| Crystal | Symmetry | Case | Functional | Remark | Electronic heat capacity coefficient γ [mJ/(mol K²)] | experimental value |
|---|---|---|---|---|---|---|
| Zr2PdAl3 | R-3m | -1.5% uniaxial strain along [1-100] | PBEsol+DMFT | - | 15.750 | - |
| B1 Ni1 | Cmcm, #63 | - | PBEsol+DMFT | - | 1.438 | - |
| TaCoS5 | Cmcm | - | PBEsol+DMFT | - | 12.201 | - |
| C1 Fe2 Ga1 | P-6m2, #187 | - | PBEsol+DMFT | - | 30.372 | - |
| Ge1 Si2 V1 W2 | Cmmm, #65 | - | PBEsol+DMFT | - | 10.878 | - |
| N2 O1 Ru4 Sn1 | P-6m2, #187 | - | PBEsol+DMFT | - | 19.160 | - |
| D019 Ni₃In | - | uniaxial strain ε = -1.6% along [1-100] | PBEsol+DMFT | - | 26.076 | Ni3In (P63/mmc): Sommerfeld coefficient = 51.6 mJ/(mol K²) (with the phonons' share taken from Ni₃Sn, at a low temperature, from the heat capacity, on a sintered polycrystal) |
| VS2 | R-3m | +1.6% biaxial strain in the (0001) plane | PBEsol+DMFT | - | 10.173 | - |
| Sc2NiPtSb2 | P-4m2 | - | PBEsol+DMFT | - | 0.408 | - |
| ZrNi6Sb | P4/mmm | - | PBEsol+DMFT | - | 10.600 | - |
| Ge2 Ni1 Sr1 Zn1 | I4mm, #107 | - | PBEsol+DMFT | - | 6.220 | - |
| Au1 Ir1 La2 Rh1 | Pm, #6 | - | PBEsol+DMFT | - | 6.985 | - |
| C3 Si2 V1 | Cmc2₁, #36 | - | PBEsol+DMFT | - | 12.540 | - |
| Al4 Pt2 Ti1 W1 | Pmm2, #25 | -3% (001) biaxial strain | PBEsol+DMFT | - | 9.312 | - |
| ZrW2MoN2 | P4mm | (110) surface, 4.3 Å film | PBEsol+DMFT | - | 13.284 | - |
| Co4 Ru1 Zr1 | F-43m, #216 | - | PBEsol+DMFT | - | 78.60 | - |
| Pt1 S2 Se2 Ti1 | P-3m1, #164 | - | PBEsol+DMFT | - | 1.896 | - |
| Co1 Se5 Ta1 | Cmcm, #63 | - | PBEsol+DMFT | - | 10.045 | - |
| FeB | Pnma | - | PBEsol+DMFT | - | 22.24 | Sommerfeld coefficient = 10.33 mJ/(mol K²) |
| Pd3 Rh1 | Pmmn, #59 | using the RhNi₃ cell parameters | PBEsol+DMFT | - | 20.304 | - |
| Y2RuCo3 | R-3m | - | PBEsol+DMFT | - | 29.862 | - |
| SrMnSi | - | (100) film, about 10 Å thick (on the ordered crystal's own axes), with La for the outermost Sr | PBEsol+DMFT | - | 25.545 | - |
| Al2 Fe3 Ge1 | P-3m1, #164 | using the Fe₃Al₂Si cell parameters | PBEsol+DMFT | - | 22.068 | - |
| Mn3 Ni1 | Pm-3m, #221 | - | PBEsol+DMFT | doubtful: the result may owe much to the strain of another method's geometry | 26.460 | - |